compound, space group, lab value, method, r2SCAN Eg w/ SOC [eV]
FrBeCl₃, "C2/m, No. 12", -, r2SCAN + spin-orbit coupling, 6.34
Tl₄SiSe₄, "C2/c, No. 15", Tl4SiSe4 (phase not stated): band gap = 1.7 eV, r2SCAN + spin-orbit coupling, 1.35
Cs₂Hg₃Cl₈, "C2/m, No. 12", -, r2SCAN + spin-orbit coupling, 3.33
KAlCr₂O₈, "P-3m1, No. 164", -, r2SCAN + spin-orbit coupling, 2.58
SrCeAs₂, "P6₃/mmc, No. 194", -, r2SCAN + spin-orbit coupling, 0.63
strontium metaantimonate, "P6₃/mcm, No. 193", "SrSb2O6 (P-31m): band gap = 5.0 eV (powder, optical)", r2SCAN + spin-orbit coupling, 3.62
NaBa₂Al₂H₁₁, "I4/mmm, No. 139", -, r2SCAN + spin-orbit coupling, 3.06
CsNb(PO₄)₂, "C2/m, No. 12", -, r2SCAN + spin-orbit coupling, 3.18
CsIrO₄, "C2/c, No. 15", -, r2SCAN + spin-orbit coupling, 0.80
La₃LuZr₄O₁₄, "R-3m, No. 166", -, r2SCAN + spin-orbit coupling, 4.07
Rb3As2Br9, P-3m1, -, r2SCAN + spin-orbit coupling, 1.98